When sulfur (S) [#152] is calculated with r2SCAN+rVV10 shifted to the HSE06 gap, the onset of direct absorption at 1 per μm is 3.28 eV, the theoretical onset above band gap is 0.34 eV, the direct absorption at 589 nm is 0.00 per μm and the efficiency of an ideal solar cell 0.5 μm thick by direct absorption is 2.1 %.
We ran B3LYP on tetragonal barium tungstate and found that its static permittivity is 8.9. Experiment gives it a static permittivity of 8.4 (powder, microwave permittivity measurement).
We ran AM05 on Ba3P2 [P-3m1] and found that its theoretical smallest direct gap is 0.314 eV.
When a S-on-W antisite defect (S<sub>W</sub>) in ordered W<sub>0.5</sub>Mo<sub>0.5</sub>S<sub>2</sub> [#187] is calculated with r2SCAN+rVV10 with HSE06 band edges, the transition level above valence band (0/-1) is 0.92 eV and the transition level below conduction band (0/-1) is 0.45 eV.
We ran PBE0 on santarosaite (copper metaborate) and found that its static permittivity is 5.8. As measured, it has a static permittivity of 5.3 (tetragonal, ceramic, 293 K, terahertz time domain spectroscopy).
When a-Si<sub>0.8</sub>Sn<sub>0.2</sub>O<sub>2</sub>/4H-SiC is calculated with r²SCAN (remark: a learned potential made the glass), the insulator density is 2.785 g/cm³ and the insulator's optical permittivity is 2.294.
We ran r²SCAN on distorted perovskite calcium hafnium sulfide (300 K) and found that its median free path (heat carriers) is 34 nm, its median speed (heat carriers) is 2.4 km/s and its median lifetime (heat carriers) is 11 ps.
We ran r²SCAN on Yb2Pd3Ga9 [C2/c] and found that its plasma frequency is 2.84 eV, its rms Fermi velocity is 5.29 ×10⁵ m/s, its resistivity times mean free path is 33.6 ×10⁻¹⁶ Ω m², its lowest plasma frequency is 2.59 eV, its highest plasma frequency is 2.96 eV and its resistivity times mean free path along best axis is 30.6 ×10⁻¹⁶ Ω m².
When CaTi<sub>2</sub>O<sub>5</sub> [#55] is calculated with r2SCAN+rVV10, the bulk modulus is 145 GPa.
When A15 Cr<sub>3</sub>Ge is calculated with r²SCAN, the interband ε2 (3 eV) is 20 and the interband ε2 (5 eV) is 10.
We ran r²SCAN on YBi<sub>2</sub>TaO<sub>7</sub> [#74] and found that its energy above hull is 76 meV/atom, its cohesive energy is 5.77 eV/atom, its density is 8.43 g/cm³ and its formation energy with spin-orbit coupling is -2.355 eV/atom.
We ran r2SCAN and r2SCAN+rVV10 on rhombohedral tetracesium lead hexabromide and found that its highest polar longitudinal frequency is 131 cm-1.
We ran r2SCAN+rVV10 on Ag2HgSnTe3S [#8] and found that its bulk modulus is 40 GPa.
When EuSnP [P4/nmm] is calculated with r2SCAN+rVV10, the states at the Fermi level per eV per atom of its element (Eu 5d) is 0.15, the states at the Fermi level per eV per atom of its element (Eu 4f) is 1.08, the states at the Fermi level per eV per atom of its element (Sn 5s) is 0.047, the states at the Fermi level per eV per atom of its element (Sn 5p) is 0.25 and the states at the Fermi level per eV per atom of its element (P 3p) is 0.19.
When ScAl<sub>2</sub>N<sub>3</sub> [#187] (under uniaxial strain of -0.75% in the [1-100] direction) is calculated with GGA-PBEsol, the volume is 11.0 Å³ per atom.
We ran r²SCAN on Hf<sub>2</sub>MnAg [#123] and found that its net moment is 0.00 μB per atom.
When Ca<sub>2</sub>LaZn<sub>9</sub> [#166] is calculated with r²SCAN, the shear modulus is 35.8 GPa, the Young's modulus is 91.0 GPa, the Poisson ratio is 0.27, the density is 5.99 g/cm³, the hydrostatic bulk modulus is 65.7 GPa and the universal anisotropy index is 0.12.
When a Li dopant on a Mg site (Li<sub>Mg</sub>) in Mg<sub>2</sub>Cd<sub>2</sub>TeSe<sub>3</sub> [#5] (at the defect's most favorable μ limit) is calculated with r2SCAN+rVV10 with HSE06 band edges (remark: further charges may be stable), the formation energy with Fermi level in mid gap is 0.35 eV.
When CaGd<sub>2</sub>BeAl<sub>2</sub>Si<sub>2</sub>O<sub>12</sub> [#142] is calculated with r2SCAN+U ΔSCF, scaled to measurement, the estimated energy of Ce³⁺'s lowest 4f-5d absorption is 2.45 eV.
When Rb2CaMgSb2 [P-4m2] is calculated with GGA-PBEsol, the theoretical band gap is 1.21 eV.
We ran r2SCAN+rVV10 with HSE06 band edges on tetragonal BaO<sub>2</sub>(001) with a tetragonal Cu<sub>2</sub>WS<sub>4</sub>(001) overlayer and found that its valence offset (film less substrate) is -0.91 eV and its conduction offset (film less substrate) is -2.46 eV.
When PaSe<sub>4</sub>Br<sub>6</sub> [#2] is calculated with r2SCAN+rVV10 shifted to the HSE06 gap, the direct absorption at 589 nm is 1.1 per μm.
When MgPt(BO3)2 [R-3] (at 600 K) is calculated with r²SCAN, the median speed (heat carriers along the best direction) is 2.9 km/s and the median lifetime (heat carriers along the best direction) is 9.7 ps.
We ran r2SCAN+rVV10 on Ba<sub>4</sub>PdAs [#10] and found that its bulk modulus is 14 GPa.
When cubic ErNiSb(100) with a tetragonal CaHCl(001) overlayer is calculated with r2SCAN+rVV10 with HSE06 band edges (remark: 4f levels left out), the valence offset (film less substrate) is -3.90 eV and the conduction offset (film less substrate) is 0.63 eV.
We ran r2SCAN+U on MgCr<sub>2</sub>O<sub>2</sub>(PO<sub>4</sub>)<sub>2</sub> [#1] and found that its Curie Weiss temperature is 1110 K.
When Cs2AgAu [I41/amd] is calculated with r²SCAN, the net moment is 0.00 μB per atom.
When the silver niobium selenide AgNbSe3 [Cmcm] is calculated with r²SCAN, the volume is 21.4 Å³ per atom.
When Ag<sub>5</sub>AlTe<sub>4</sub> [#1] (pair: Ag Al) is calculated with a learned potential, the cost of the cheapest exchange of two atoms by a learned potential, in cells that it relaxed and DFT didn't is 0.40 eV and the height of the lowest other order in the smallest cells, or in any if it lies clearly below the crystal, by a learned potential, in cells that it relaxed and DFT didn't is 54 meV per atom.
We ran GGA-PBEsol on HfZr<sub>3</sub>Ti<sub>3</sub>Mg [#156] and found that its volume is 20.0 Å³ per atom.
We ran r2SCAN+rVV10 on BiTaSe4 [P-1] and found that its volume is 26.9 Å³ per atom.
When ruthenium substitution for nickel at the NiSi(100)/Si(111) interface (incorporated dose: 1.3x10^14 at/cm2) is calculated with r²SCAN (remark: an idealized interface; this method failed its lab check), the electron barrier is 0.38 eV and the hole barrier is 0.39 eV.